Calculated properties

Li₉GeAsS [No. 44] | HSE | average volume per atom 14 Å^3/atom
KBrO₃ (potassium bromate) [No. 160] | HSE | average volume per atom 18 Å^3/atom [lab value: volume 16.95 Å³/atom (diffraction)]
Pt₂ThCaSb₂ [No. 115] | optB86b-vdW | average volume per atom 25 Å^3/atom
K₃As₂F₉ [No. 150] | r²SCAN+rVV10 | average volume per atom 18 Å^3/atom
Co₆Mn₂H [No. 225] | r²SCAN | average volume per atom 11 Å^3/atom
CoCaLiF₆ [No. 163] | r²SCAN | average volume per atom 12 Å^3/atom
Mn5NiSnGe [Amm2], -1.5% uniaxial strain along [001] | MACE-MPA-0 (machine-learned potential) | average volume per atom 13 Å^3/atom
zinc-blende ZnSe [No. 216], -1% (111) biaxial strain | GGA-PBEsol | average volume per atom 22 Å^3/atom [lab value: unstrained ZnSe (F-43m): volume 22.55 Å³/atom (diffraction)]
Tl(IO₃)₃ (thallium(III) iodate) [No. 148] | r²SCAN+rVV10 | average volume per atom 15 Å^3/atom
Ca(OH)F [P21/m] | PBE0 | average volume per atom 12 Å^3/atom
LiSbSi₂O₆ [No. 60] | r²SCAN | average volume per atom 13 Å^3/atom
NbFe2B4 [Immm] | r²SCAN | average volume per atom 9 Å^3/atom
MnPdF4 [I-4m2] | r²SCAN+U | average volume per atom 15 Å^3/atom
elpasolite (dipotassium sodium hexafluoroaluminate) | GGA-PBEsol | average volume per atom 13 Å^3/atom [lab value: volume 13.36 Å³/atom (diffraction)]
rock-salt quicklime [No. 225], at 4 GPa | r²SCAN | average volume per atom 13 Å^3/atom [lab value: CaO (Fm-3m) at ambient pressure: volume 13.94 Å³/atom (298 K, diffraction)]
KInF₄ (potassium tetrafluoroindate) [No. 36] | r²SCAN | average volume per atom 17 Å^3/atom
ScAcSb [No. 139] | r²SCAN+rVV10 | average volume per atom 31 Å^3/atom
AlVTiB₆ [No. 187] | GGA-PBE | average volume per atom 8 Å^3/atom
Fe₃MnBaO₇ [No. 9] | HSE | average volume per atom 13 Å^3/atom
Tc₃Sc₂Si [No. 194] | r²SCAN | average volume per atom 16 Å^3/atom
Ge₂SeI₂ [No. 8] | r²SCAN+rVV10 | average volume per atom 30 Å^3/atom
CrLaAsO [No. 129] | r²SCAN | average volume per atom 19 Å^3/atom [lab value: volume 18.34 Å³/atom (300 K, diffraction)]
TlCsCl₂ [No. 225] | HSEsol | average volume per atom 30 Å^3/atom
Cs2GeF6 [P-3m1] | r²SCAN | average volume per atom 18 Å^3/atom [lab value: Cs2GeF6 (Fm-3m): volume 20.18 Å³/atom (diffraction)]